Simulation summary

Crystal  Symmetry  Case  Method  Sommerfeld constant [mJ/(mol K²)]  lab value
tetragonal Mo5Y  No. 123  cell parameters taken from ScMo5  PBEsol+DMFT  11.448  -
hexagonal HfTi4SiN2  No. 187  -  PBEsol+DMFT  13.264  -
tetragonal In4NiIr  No. 123  cell parameters taken from IrNiSn4  PBEsol+DMFT  6.222  -
YFeIn  C2/m  at 8 GPa  PBEsol+DMFT  13.608  -
V2Ti2S5Se3  Pm  on the lattice of V2Sn2S5Se3  PBEsol+DMFT  76.64  -
NbIrP  P-62m  -  PBEsol+DMFT  5.688  -
rhombohedral Mo3WZr2  No. 166  -  PBEsol+DMFT  7.602  -
tetragonal Ni2SrAs2  No. 139  (100)-plane biaxial strain: -1.5%  PBEsol+DMFT  6.635  Ni2SrAs2 (I4/mmm): Sommerfeld coefficient 8.7 mJ/(mol K²) (from 0.7 to 3 K, from the heat capacity, on a single crystal)
monoclinic Ti8C2N  No. 12  -  PBEsol+DMFT  24.14  -
orthorhombic V2HfC2  No. 71  -  PBEsol+DMFT  4.290  -
cubic RuZrK2O6  No. 225  -  PBEsol+DMFT  30.67  -
Ti4InN2S  P-6m2  +1.2% biaxial strain in the (11-20) plane  PBEsol+DMFT  12.008  -